DFT results

formula & symmetry & functional & incompressibility [GPa] & observed \\
\hline
orthorhombic uranium cobalt boride (UCoB₄) & Pbam, No. 55 & DFT (r2SCAN) & 216 & - \\
monoclinic barium zinc arsenide (Ba₂Zn₂As₃) & C2/m, No. 12 & r2SCAN+rVV10 & 51 & - \\
trigonal Br₆Sb₂Sc₆Se & P3̄1m, No. 162 & DFT (r2SCAN) & 21 & - \\
tetragonal BiBrO₂Pb & I4mm, No. 107 & r2SCAN+rVV10 & 56 & BiBrO2Pb (tetragonal Sillen X, I4/mmm): bulk modulus 53 GPa (powder, 300 K, high-pressure synchrotron XRD) \\
rhombohedral intermetallic YNi₂Cu & R3̄m, No. 166 & DFT (r2SCAN) & 135 & - \\
cubic intermetallic MgMnSn & F4̄3m, No. 216 & DFT (r2SCAN) & 50 & - \\
triclinic AlCs₄Cu₅F₂₄Na₂ & P1̄, No. 2 & r2SCAN+U & 48 & - \\
trigonal cesium sodium iodide (CsNa₂I₃) & P3̄m1, No. 164 & DFT (PBEsol) & 14 & - \\